First-principles data

Compound & Symmetry & System & Theory & Remark & Result & lab value \\
\hline
InSbSe$_{2}$Te & - & Sn$_{\mathrm{Sb}}$ center in a sheet, 25% Sn substitution & HSEsol & - & calculated HOMO-LUMO gap 0.000 eV & - \\
PtAu$_{7}$In$_{2}$ & #12 & non-spin-polarized & r²SCAN & - & ΔH$_{f}$ -0.15 eV atom⁻¹ & - \\
K3Au3Bi2 & Cmce & - & r²SCAN+rVV10 & - & crystallographic density D$_{x}$ 6.98 g/cm^3; E$_{hull}$ (compound itself excluded from the hull) 47 meV/atom; cohesion energy 2.77 eV atom⁻¹ & - \\
Ga$_{2}$AlBN$_{4}$ & #111 & under biaxial strain of +2.25% in the (001) plane, other dimensions fixed & GGA-PBEsol & - & avg. NN distance r$_{NN}$ 1.769 angstrom; shortest center-to-vertex distance in the Al coordination polyhedron 1.917 angstrom; d$_{max}$ from Al to its first coordination shell 1.917 angstrom & - \\
Ga$_{2}$AlP$_{2}$Sb & #8 & - & GGA-PBEsol & - & crystallographic density D$_{x}$ 4.260 g/cm^3; avg. NN distance r$_{NN}$ 2.401 angstrom; unit-cell edge length a 13.28 angstrom; lattice constant b 4.008 angstrom; c 5.666 angstrom; lattice angle β of the conventional cell 115.2 deg & - \\
YTa3S6 & R32 & - & r²SCAN & - & ΔH$_{f}$ -1.55 eV atom⁻¹ & - \\
Tl$_{3}$TmU$_{3}$O$_{12}$ & #166 & - & r²SCAN & - & ΔH$_{f}$ -2.82 eV atom⁻¹ & - \\
ordered Nb$_{0.5}$Ta$_{0.5}$Ru & #225 & - & GGA-PBEsol & - & calculated E$_{gap}$ 0.00 eV & - \\
LiSn & I213 & - & r²SCAN & - & magnetic moment 0.00 μ_B/atom & - \\
CuAsO3 & R3c & no spin & r²SCAN & - & ΔH$_{f}$ -0.84 eV atom⁻¹ & - \\
Rb$_{2}$O$_{2}$·2H$_{2}$O & #71 & - & r²SCAN+rVV10 & - & calculated E$_{gap}$ 3.40 eV & - \\
OsB & #194 & - & r²SCAN & - & ΔH$_{f}$ -0.17 eV atom⁻¹ & - \\
Cs$_{2}$NaAlP$_{2}$ & #72 & - & HSE & - & calculated direct band gap 2.52 eV & - \\
Li$_{3}$Cr$_{2}$O$_{5}$ & #1 & - & a learned potential & - & relative energy ΔE of the most stable other search candidate vs. this crystal (both optimised with a machine-learned potential alone) -11 meV/atom & - \\
rutile GeO$_{2}$ & #136 & -2% strain applied along the [100] axis & GGA-PBEsol & - & lowest optical phonon frequency at Γ (imaginary shown as negative) 155.7 1/cm; one-third of the trace of the high-frequency dielectric tensor 4.398; n$_{avg}$ (long-wavelength limit, mean over directions) 2.097 & unstrained GeO2 (P42/mnm): electronic permittivity 4.4 (along c); unstrained GeO2 (tetragonal, rutile, P42/mnm): refractive index 2.05 \\
Pb$_{2}$TiSnO$_{6}$ & #107 & - & HSE & - & V/N 12.9 Å³ per atom & - \\
ThSn$_{4}$Sb$_{5}$ & #166 & - & r²SCAN & - & solar absorptance α$_{s}$ (flat surface) 28 %; Q$_{LSP}$ (−ε′/ε″) at 633 nm 0.34; power reflection coefficient at 633 nm 70 %; T$_{vis}$ (daylight, 10 nm thick film) 10 % & - \\
Y$_{4}$P$_{3}$S & #221 & - & GGA-PBEsol & - & ΔH$_{f}$ -1.86 eV atom⁻¹ & - \\
K$_{6}$TiTe$_{4}$ & #186 & double counting: following, kelvin: 600 & PBEsol+DMFT at 600 K, paramagnetic & - & E$_{g}$ (DMFT, paramagnetic) 0.9 eV; largest long-lived local moment of the paramagnet along a single axis from dynamical mean-field theory 2.0 μB; max. local √⟨m_z²⟩ (DMFT) 2.15 μB & - \\
MgAl$_{2}$Se$_{2}$S$_{2}$ & #166 & - & a fit to the RPA's screening (on r²SCAN's bands) & - & reciprocal screening length 1.21 Å⁻¹ & - \\
Cd$_{2}$HgSeTe$_{2}$ & #119 & - & PET-OMAD-S (machine-learned potential) & - & single-crystal elastic constant C44 18.40 GPa; ν$_{H}$ 0.370; longitudinal sound velocity v$_{l}$ (polycrystalline) 3.024 km/s; transverse acoustic velocity v$_{T}$ in polycrystalline form 1.375 km/s; Θ$_{D}$ (elastic) 145.0 K & - \\
RbAg$_{2}$F$_{7}$ & #68 & - & the learned potential PET-MAD, at its own relaxed structure and not DFT's & - & V$_{0}$ (MLIP-relaxed structure) 15.27 Å³ per atom; E$_{f}$ (MLIP energies, MLIP-relaxed geometries) -1.534 eV atom⁻¹; formation energy with respect to competing phases, with relaxations and energies from the same ML interatomic potential 83 meV/atom & - \\
Pt$_{3}$Ge & #127 & - & GGA-PBE & - & ΔH$_{f}$ -0.29 eV atom⁻¹ & - \\
δ-TiH$_{2}$ & #225 & biaxially strained by +2% in the (001) plane & GGA-PBE & - & DOS near E$_{F}$ (about ±0.2 eV) 0.455 states/eV per atom; ħω_p (directional average) 2.999 eV; bare in-plane plasma frequency ω$_{p}$,ab 2.958 eV; ħω_p,c 3.078 eV; direction-averaged ρλ 14.76 10⁻¹⁶ Ω m²; basal-plane ρλ 15.19 10⁻¹⁶ Ω m² & - \\
D022 VAl$_{3}$ & - & -1.6% strain applied along the [110] axis & GGA-PBE & without LO-TO splitting & top zone-centre optical mode 407 1/cm & - \\
CeNiSn & #62 & - & GGA-PBEsol & the magnetic order is undecided & maximum atomic magnetic moment μ$_{max}$ 0.27 μB; μ$_{0M}$ 0.00 T; absolute spin polarisation at the Fermi level 0.0 %; magnetic energy difference ΔE = E$_{other}$ − E$_{FM}$ (lowest-energy other order) -1 meV per magnetic atom & - \\
cubic spinel Zn2GeO4 & Fd-3m & - & r²SCAN & - & electron effective mass m* 0.26 m₀ & - \\
Lu$_{2}$Mg$_{2}$Ir & #139 & - & r²SCAN+rVV10 & - & crystallographic density D$_{x}$ 8.83 g/cm^3; E$_{hull}$ (compound itself excluded from the hull) 40 meV/atom; cohesion energy 4.54 eV atom⁻¹; electronic DOS g(E$_{F}$) 0.46 per eV per atom & - \\
LiPtH$_{2}$ & #47 & - & r²SCAN & - & crystallographic density D$_{x}$ 9.09 g/cm^3; E$_{hull}$ (compound itself excluded from the hull) 129 meV/atom; cohesion energy 3.31 eV atom⁻¹; electronic DOS g(E$_{F}$) 0.10 per eV per atom & - \\
TlBiO2 & Pmm2 & - & r²SCAN & - & crystallographic density D$_{x}$ 8.84 g/cm^3; E$_{hull}$ (compound itself excluded from the hull) 98 meV/atom; cohesion energy 3.49 eV atom⁻¹ & - \\
AgTaO$_{3}$ & #221 & - & GGA-PBEsol & - & lowest optical phonon frequency at Γ (imaginary shown as negative) 37.17 1/cm; one-third of the trace of the high-frequency dielectric tensor 6.747; n$_{avg}$ (long-wavelength limit, mean over directions) 2.598; double refraction (n$_{e}$ − n$_{o}$) 0.000 & - \\
211 MAX phase Zr$_{2}$AlC & - & - & r²SCAN+rVV10 & - & solar absorptance α$_{s}$ (flat surface) 50 %; Q$_{LSP}$ (−ε′/ε″) at 633 nm 0.00; power reflection coefficient at 633 nm 45 % & - \\